Computed values

[r2SCAN+rVV10] stibioclaudetite (SbAsO3): phonon entropy Sph(50 K) = 15.0 J/(mol K), phonon entropy Sph(100 K) = 40.0 J/(mol K), phonon entropy Sph(200 K) = 84.0 J/(mol K), phonon entropy Sph(298 K) = 119.5 J/(mol K), phonon entropy Sph(600 K) = 195.0 J/(mol K), phonon entropy Sph(1000 K) = 255.5 J/(mol K)
[DFT (r2SCAN)] double perovskite Ca2GaTaO6: phonon entropy Sph(50 K) = 9 J/(mol K), phonon entropy Sph(100 K) = 42 J/(mol K), phonon entropy Sph(200 K) = 123 J/(mol K), phonon entropy Sph(298 K) = 194 J/(mol K), phonon entropy Sph(600 K) = 345 J/(mol K), phonon entropy Sph(1000 K) = 467 J/(mol K)
[r2SCAN+rVV10] Cd4 Cs1 P3 in P4/mmm: phonon entropy Sph(50 K) = 65.6 J/(mol K), phonon entropy Sph(100 K) = 148.0 J/(mol K), phonon entropy Sph(200 K) = 261.6 J/(mol K), phonon entropy Sph(298 K) = 336.0 J/(mol K), phonon entropy Sph(600 K) = 472.0 J/(mol K), phonon entropy Sph(1000 K) = 572.8 J/(mol K)
[DFT (r2SCAN)] ZnGa2SeS3 in P1: phonon entropy Sph(50 K) = 21.7 J/(mol K), phonon entropy Sph(100 K) = 67.2 J/(mol K), phonon entropy Sph(200 K) = 149.1 J/(mol K), phonon entropy Sph(298 K) = 208.6 J/(mol K), phonon entropy Sph(600 K) = 324.1 J/(mol K), phonon entropy Sph(1000 K) = 412.3 J/(mol K)
[r2SCAN+U] Mn1 O8 Sb2 Sn1 in Cmmm: phonon entropy Sph(50 K) = 10 J/(mol K), phonon entropy Sph(100 K) = 46 J/(mol K), phonon entropy Sph(200 K) = 134 J/(mol K), phonon entropy Sph(298 K) = 214 J/(mol K), phonon entropy Sph(600 K) = 391 J/(mol K), phonon entropy Sph(1000 K) = 536 J/(mol K)
[DFT (r2SCAN)] spinel MgSc2Se4 in Fd-3m: phonon entropy Sph(50 K) = 24.5 J/(mol K), phonon entropy Sph(100 K) = 79.1 J/(mol K), phonon entropy Sph(200 K) = 171.5 J/(mol K), phonon entropy Sph(298 K) = 235.2 J/(mol K), phonon entropy Sph(600 K) = 352.8 J/(mol K), phonon entropy Sph(1000 K) = 441.0 J/(mol K)
[DFT (r2SCAN)] Bi2SiO5 in C2/c: phonon entropy Sph(50 K) = 26.4 J/(mol K), phonon entropy Sph(100 K) = 68.8 J/(mol K), phonon entropy Sph(200 K) = 140.8 J/(mol K), phonon entropy Sph(298 K) = 196.8 J/(mol K), phonon entropy Sph(600 K) = 316.0 J/(mol K), phonon entropy Sph(1000 K) = 412.0 J/(mol K)
[DFT (r2SCAN)] Al1 La2 S6 Sc1 in P2_1/c: phonon entropy Sph(50 K) = 27 J/(mol K), phonon entropy Sph(100 K) = 89 J/(mol K), phonon entropy Sph(200 K) = 208 J/(mol K), phonon entropy Sph(298 K) = 295 J/(mol K), phonon entropy Sph(600 K) = 461 J/(mol K), phonon entropy Sph(1000 K) = 586 J/(mol K)
[DFT (r2SCAN)] Cd2 O1 Se1 in Cmc2_1: phonon entropy Sph(50 K) = 26.8 J/(mol K), phonon entropy Sph(100 K) = 62.8 J/(mol K), phonon entropy Sph(200 K) = 114.4 J/(mol K), phonon entropy Sph(298 K) = 149.6 J/(mol K), phonon entropy Sph(600 K) = 216.0 J/(mol K), phonon entropy Sph(1000 K) = 266.4 J/(mol K)
[DFT (r2SCAN)] LiHC2O2 in P-1: phonon entropy Sph(50 K) = 4.8 J/(mol K), phonon entropy Sph(100 K) = 18.6 J/(mol K), phonon entropy Sph(200 K) = 49.2 J/(mol K), phonon entropy Sph(298 K) = 76.2 J/(mol K), phonon entropy Sph(600 K) = 141.6 J/(mol K), phonon entropy Sph(1000 K) = 203.4 J/(mol K)
[DFT (r2SCAN)] Bi1 O8 P2 Y1 in I-4m2: phonon entropy Sph(50 K) = 14 J/(mol K), phonon entropy Sph(100 K) = 55 J/(mol K), phonon entropy Sph(200 K) = 140 J/(mol K), phonon entropy Sph(298 K) = 214 J/(mol K), phonon entropy Sph(600 K) = 377 J/(mol K), phonon entropy Sph(1000 K) = 517 J/(mol K)
[DFT (r2SCAN)] F11 Y1 Zr2 in Ibam: phonon entropy Sph(50 K) = 27 J/(mol K), phonon entropy Sph(100 K) = 92 J/(mol K), phonon entropy Sph(200 K) = 228 J/(mol K), phonon entropy Sph(298 K) = 337 J/(mol K), phonon entropy Sph(600 K) = 559 J/(mol K), phonon entropy Sph(1000 K) = 732 J/(mol K)
[DFT (r2SCAN)] Al1 P1 Si1 in R3m: phonon entropy Sph(50 K) = 2.7 J/(mol K), phonon entropy Sph(100 K) = 12.6 J/(mol K), phonon entropy Sph(200 K) = 37.8 J/(mol K), phonon entropy Sph(298 K) = 59.7 J/(mol K), phonon entropy Sph(600 K) = 106.5 J/(mol K), phonon entropy Sph(1000 K) = 143.4 J/(mol K)
[DFT (r2SCAN)] Al2 Ga1 N3 in Cm: phonon entropy Sph(50 K) = 1.8 J/(mol K), phonon entropy Sph(100 K) = 10.2 J/(mol K), phonon entropy Sph(200 K) = 39.6 J/(mol K), phonon entropy Sph(298 K) = 71.4 J/(mol K), phonon entropy Sph(600 K) = 151.8 J/(mol K), phonon entropy Sph(1000 K) = 222.6 J/(mol K)
[DFT (r2SCAN)] ordered BeTe0.6Se0.4 in I-4m2: phonon entropy Sph(50 K) = 5.0 J/(mol K), phonon entropy Sph(100 K) = 15.8 J/(mol K), phonon entropy Sph(200 K) = 34.6 J/(mol K), phonon entropy Sph(298 K) = 49.6 J/(mol K), phonon entropy Sph(600 K) = 80.8 J/(mol K), phonon entropy Sph(1000 K) = 105.4 J/(mol K)
[r2SCAN+U] MgFeCrO4 in Imma: phonon entropy Sph(50 K) = 2.8 J/(mol K), phonon entropy Sph(100 K) = 16.1 J/(mol K), phonon entropy Sph(200 K) = 60.9 J/(mol K), phonon entropy Sph(298 K) = 105.7 J/(mol K), phonon entropy Sph(600 K) = 208.6 J/(mol K), phonon entropy Sph(1000 K) = 293.3 J/(mol K)
[r2SCAN+rVV10] Mg2P2Se6 in C2/m: phonon entropy Sph(50 K) = 39 J/(mol K), phonon entropy Sph(100 K) = 112 J/(mol K), phonon entropy Sph(200 K) = 233 J/(mol K), phonon entropy Sph(298 K) = 319 J/(mol K), phonon entropy Sph(600 K) = 484 J/(mol K), phonon entropy Sph(1000 K) = 609 J/(mol K)
[r2SCAN+rVV10] Ca2Al2Se5 in P-3m1: phonon entropy Sph(50 K) = 32.4 J/(mol K), phonon entropy Sph(100 K) = 100.8 J/(mol K), phonon entropy Sph(200 K) = 215.1 J/(mol K), phonon entropy Sph(298 K) = 294.3 J/(mol K), phonon entropy Sph(600 K) = 444.6 J/(mol K), phonon entropy Sph(1000 K) = 558.0 J/(mol K)
[DFT (r2SCAN)] potassium hexafluorotechnetate(IV) (K2TcF6) in P-3m1: phonon entropy Sph(50 K) = 30.6 J/(mol K), phonon entropy Sph(100 K) = 90.9 J/(mol K), phonon entropy Sph(200 K) = 191.7 J/(mol K), phonon entropy Sph(298 K) = 263.7 J/(mol K), phonon entropy Sph(600 K) = 407.7 J/(mol K), phonon entropy Sph(1000 K) = 519.3 J/(mol K)
[DFT (r2SCAN)] orthorhombic perovskite strontium zirconium oxide (SrZrO3) in Pnma: phonon entropy Sph(50 K) = 8.0 J/(mol K), phonon entropy Sph(100 K) = 30.5 J/(mol K), phonon entropy Sph(200 K) = 77.0 J/(mol K), phonon entropy Sph(298 K) = 115.0 J/(mol K), phonon entropy Sph(600 K) = 193.0 J/(mol K), phonon entropy Sph(1000 K) = 254.5 J/(mol K); vs observed: standard entropy 120 J/(mol K) (orthorhombic perovskite, powder, 298 K, low-temperature heat capacity calorimetry)
[DFT (r2SCAN)] ε-Cu15Si4: phonon entropy Sph(50 K) = 55 J/(mol K), phonon entropy Sph(100 K) = 188 J/(mol K), phonon entropy Sph(200 K) = 428 J/(mol K), phonon entropy Sph(298 K) = 597 J/(mol K), phonon entropy Sph(600 K) = 914 J/(mol K), phonon entropy Sph(1000 K) = 1153 J/(mol K)
[DFT (r2SCAN)] strontium pyrosulfate (SrS2O7) in P-1: phonon entropy Sph(50 K) = 41 J/(mol K), phonon entropy Sph(100 K) = 88 J/(mol K), phonon entropy Sph(200 K) = 162 J/(mol K), phonon entropy Sph(298 K) = 220 J/(mol K), phonon entropy Sph(600 K) = 351 J/(mol K), phonon entropy Sph(1000 K) = 465 J/(mol K)
[DFT (r2SCAN)] B2 Fe5 in Cmmm: phonon entropy Sph(50 K) = 3.5 J/(mol K), phonon entropy Sph(100 K) = 23.8 J/(mol K), phonon entropy Sph(200 K) = 81.9 J/(mol K), phonon entropy Sph(298 K) = 131.6 J/(mol K), phonon entropy Sph(600 K) = 238.0 J/(mol K), phonon entropy Sph(1000 K) = 323.4 J/(mol K)
[DFT (r2SCAN)] MgNi3C in Pm-3m: phonon entropy Sph(50 K) = 14.5 J/(mol K), phonon entropy Sph(100 K) = 45.5 J/(mol K), phonon entropy Sph(200 K) = 99.0 J/(mol K), phonon entropy Sph(298 K) = 138.0 J/(mol K), phonon entropy Sph(600 K) = 217.5 J/(mol K), phonon entropy Sph(1000 K) = 279.0 J/(mol K)
[r2SCAN+U] AgCoInF6 in P-31c: phonon entropy Sph(50 K) = 35.1 J/(mol K), phonon entropy Sph(100 K) = 90.0 J/(mol K), phonon entropy Sph(200 K) = 187.2 J/(mol K), phonon entropy Sph(298 K) = 261.0 J/(mol K), phonon entropy Sph(600 K) = 406.8 J/(mol K), phonon entropy Sph(1000 K) = 518.4 J/(mol K)
[DFT (r2SCAN)] C1 Cd1 Ti2 in P6_3/mmc: phonon entropy Sph(50 K) = 8.4 J/(mol K), phonon entropy Sph(100 K) = 28.0 J/(mol K), phonon entropy Sph(200 K) = 65.6 J/(mol K), phonon entropy Sph(298 K) = 95.6 J/(mol K), phonon entropy Sph(600 K) = 157.6 J/(mol K), phonon entropy Sph(1000 K) = 206.4 J/(mol K)
[DFT (r2SCAN)] thulia (Tm2O3) in Ia-3: phonon entropy Sph(50 K) = 8.0 J/(mol K), phonon entropy Sph(100 K) = 28.5 J/(mol K), phonon entropy Sph(200 K) = 72.0 J/(mol K), phonon entropy Sph(298 K) = 108.5 J/(mol K), phonon entropy Sph(600 K) = 185.5 J/(mol K), phonon entropy Sph(1000 K) = 247.0 J/(mol K); vs observed: standard entropy 33.4 cal/(mol K) (298 K)
[DFT (r2SCAN)] Ag3 S3 Y1 in R-3: phonon entropy Sph(50 K) = 65.1 J/(mol K), phonon entropy Sph(100 K) = 134.4 J/(mol K), phonon entropy Sph(200 K) = 232.4 J/(mol K), phonon entropy Sph(298 K) = 296.8 J/(mol K), phonon entropy Sph(600 K) = 415.1 J/(mol K), phonon entropy Sph(1000 K) = 503.3 J/(mol K)
[DFT (r2SCAN)] Cu1 Ge1 N1 O1 in Pmc2_1: phonon entropy Sph(50 K) = 6.8 J/(mol K), phonon entropy Sph(100 K) = 23.6 J/(mol K), phonon entropy Sph(200 K) = 55.6 J/(mol K), phonon entropy Sph(298 K) = 82.0 J/(mol K), phonon entropy Sph(600 K) = 139.6 J/(mol K), phonon entropy Sph(1000 K) = 187.6 J/(mol K)
[DFT (r2SCAN)] HfFeRhAl in F-43m: phonon entropy Sph(50 K) = 5.6 J/(mol K), phonon entropy Sph(100 K) = 27.6 J/(mol K), phonon entropy Sph(200 K) = 74.8 J/(mol K), phonon entropy Sph(298 K) = 109.6 J/(mol K), phonon entropy Sph(600 K) = 175.6 J/(mol K), phonon entropy Sph(1000 K) = 226.0 J/(mol K)
[DFT (r2SCAN)] barium vanadate chloride apatite (Ba5V3O12Cl): phonon entropy Sph(50 K) = 65 J/(mol K), phonon entropy Sph(100 K) = 191 J/(mol K), phonon entropy Sph(200 K) = 399 J/(mol K), phonon entropy Sph(298 K) = 554 J/(mol K), phonon entropy Sph(600 K) = 872 J/(mol K), phonon entropy Sph(1000 K) = 1128 J/(mol K)
[DFT (r2SCAN)] Al1 Cu2 Ga1 S4 in I-4: phonon entropy Sph(50 K) = 22.4 J/(mol K), phonon entropy Sph(100 K) = 69.6 J/(mol K), phonon entropy Sph(200 K) = 156.8 J/(mol K), phonon entropy Sph(298 K) = 223.2 J/(mol K), phonon entropy Sph(600 K) = 352.8 J/(mol K), phonon entropy Sph(1000 K) = 452.8 J/(mol K)